Compound & Symmetry & Theory & S_vib (298 K, HSE06) [J/(mol K)] & Heat capacity at 298 K in the harmonic approximation (HSE06) [J/(mol K)] & ω_upper/ω_lower of the lowest phonon gap (HSE06, 1 if none) & Highest zone-centre mode wavenumber from HSE06 neglecting LO/TO splitting [cm-1] & Largest imaginary phonon frequency (HSE06, given as negative, 0 if none) [cm-1] & HSE06 frequency of the softest zone-centre optic mode (negative when imaginary) [cm-1] & experiment \\
\hline
triclinic copper metavanadate (CuV2O6) & #2 & harmonic phonons in HSE06 (with PBEsol+U's Born charges) & 168.3 & 160.2 & 1.04 & 1041 & 0 & 95 & heat capacity 175.1 J/(mol K) (powder, 320 K, DSC) \\
tetragonal iron aluminate (FeAl2O4) & #141 & harmonic phonons in HSE06 (with PBEsol+U's Born charges) & 95.2 & 119.7 & 1 & 786 & 0 & 177 & FeAl2O4 (Fd-3m): heat capacity 123 J/(mol K) (powder, 298 K, adiabatic calorimetry); FeAl2O4 (hercynite, Fd-3m): standard entropy 117 J/(mol K) (298 K) \\